Calculated properties

- nickel tantalum sulfide (NiTa$_{2}$S$_{5}$) (Cmcm): DFT (r2SCAN) ΔH$_{f}$ -1.1 eV atom⁻¹
- AgAl$_{2}$ITe$_{3}$ (Cm): r²SCAN+rVV10 ρ 4.86 g/cm3, energy above the convex hull of competing phases 22 meV/atom, energy of cohesion 3.29 eV atom⁻¹
- MgAg$_{2}$In intermetallic (Fm-3m): PET-OMAD-S (machine-learned potential) lowest optical-branch frequency at the BZ center (negative for an imaginary mode) 80.41 cm⁻¹
- cesium bismuth chloride (Cs$_{2}$BiCl$_{5}$) (C2/m): DFT (r2SCAN) ρ 3.81 g/cm3, energy above the convex hull of competing phases 10 meV/atom, energy of cohesion 3.06 eV atom⁻¹
- CdSiTe$_{4}$Tl$_{2}$ (I-42m): DFT (r2SCAN) ΔH$_{f}$ -0.4 eV atom⁻¹
- Ta2Te (P4/nmm): r²SCAN+D4 ρ 12.44 g/cm3, DOS at the Fermi level 0.83 per eV per atom
- GdHO$_{2}$ (P-42$_{1}$m): DFT (r2SCAN) ρ 7.16 g/cm3, energy above the convex hull of competing phases -31 meV/atom, energy of cohesion 5.80 eV atom⁻¹
- NbNi$_{4}$Ga$_{4}$ intermetallic (P6$_{3}$/mmc): a learned potential, quasi-harmonic to first order, on a structure that the potential relaxed and DFT didn't MLIP-predicted CLTE at T = 300 K, averaged over the three axes 11.7 ppm/°C, MLIP-predicted mean CLTE, 300 K to 1000 K 12.3 ppm/°C, thermodynamic Grüneisen parameter at 300 K computed with a machine-learned interatomic potential 1.85, α$_{V}$ K$_{T}$ (300 K, ML potential) 5.22 MPa/K, α$_{a}$(300 K) from a machine-learned interatomic potential 13.3 ppm/°C, coefficient of thermal expansion in the b direction at 300 K calculated with a machine learning interatomic potential 13.3 ppm/°C
- ScZr$_{2}$In intermetallic (P4/mmm): DFT (r2SCAN) mean atomic volume 22 Å³/atom
- zinc blende InP (F-43m), +2% biaxial strain in the (111) plane: PET-OMat-S (machine-learned potential) strain energy per atom 8.144 meV/atom, avg. in-plane stress (+ = tension) 2.398 GPa
- cesium holmium sulfide (CsHoS$_{2}$) (I4/mcm): r²SCAN+rVV10 ρ 4.74 g/cm3, energy above the convex hull of competing phases 266 meV/atom
- D022 TaAl3 (I4/mmm): DFT-PBEsol elastic modulus C$_{13}$ 59.44 GPa, elastic modulus C$_{33}$ 290.6 GPa, elastic modulus C$_{44}$ 109.8 GPa, Poisson's ratio (Hill) 0.188, isotropic aggregate V$_{P}$ 6.398 km/s, shear sound speed (polycrystalline) 3.964 km/s
- Cl$_{3}$CoO$_{6}$ (P2$_{1}$/m): r²SCAN+U ρ 2.51 g/cm3, energy above the convex hull of competing phases 59 meV/atom
- hcp Y: DFT-PBEsol (remark: doubtful) ρ(300 K) 50 μΩ cm; vs lab value: resistivity 59.6 μΩ cm (polycrystal, 295 K, handbook value)
- sodium lithium bismuth oxide (Na$_{2}$LiBiO$_{4}$) (P2/m): DFT-PBEsol Fröhlich coupling constant for electrons 1.78, Fröhlich polaron binding energy for electrons 94.5 meV, hole Fröhlich coupling constant α 6.63, high-frequency dielectric constant ε$_{∞}$ used in the polaron model 4.06, static dielectric constant ε$_{0}$ in the Fröhlich polaron model 15.5, average LO phonon energy 52 meV
- Na$_{3}$Pb$_{4}$Sn intermetallic (I4$_{1}$22), no spin: DFT (r2SCAN) ΔH$_{f}$ -0.2 eV atom⁻¹
- lutetium tungsten nitride (LuWN$_{3}$) (Pna2$_{1}$): r²SCAN+rVV10 magnetic moment per atom 0.0 μ_B/atom
- Sr$_{3}$CdPb$_{2}$ intermetallic (P-3m1): DFT-PBE mean atomic volume 35 Å³/atom
- CaCuGeH (P-6m2): DFT-PBE mean atomic volume 15 Å³/atom
- iron selenide (FeSe$_{2}$) (Pa-3): DFT-PBEsol ΔH$_{f}$ -0.5 eV atom⁻¹; vs lab value: FeSe2 (Pnnm): formation enthalpy -109 kJ/mol (at 298 K)
- Ti2VN3 (I4/mmm), no spin: DFT (r2SCAN) ΔH$_{f}$ -1.7 eV atom⁻¹
- Ge$_{2}$OsRuSi (Pbcn): hybrid DFT (HSE06) calculated E$_{g}$^dir 1.01 eV, calculated SOC-corrected band gap 0.97 eV
- lithium bismuth palladium oxide (LiBiPd$_{2}$O$_{4}$) (P4/nmm), temperature: 300: Boltzmann equation in PET-MAD, on a structure that the potential relaxed and DFT didn't fractional contribution of the wave-like channel to κ$_{ph}$ at T = 300 K from the BTE using a machine-learning potential (MLP) 2 %, proportion of heat-carrying phonon scattering due to 4-phonon interactions at 300 K (Peierls-Boltzmann equation, machine-learning force field) 5 %, Λ$_{50}$ at 300 K (phonon BTE, MLIP) 79.2 nm
- Pd4SiGe3 (I4mm): rSCAN (remark: doubtful: it includes the strain energy of another functional's geometry) ΔH$_{f}$ -0.4 eV atom⁻¹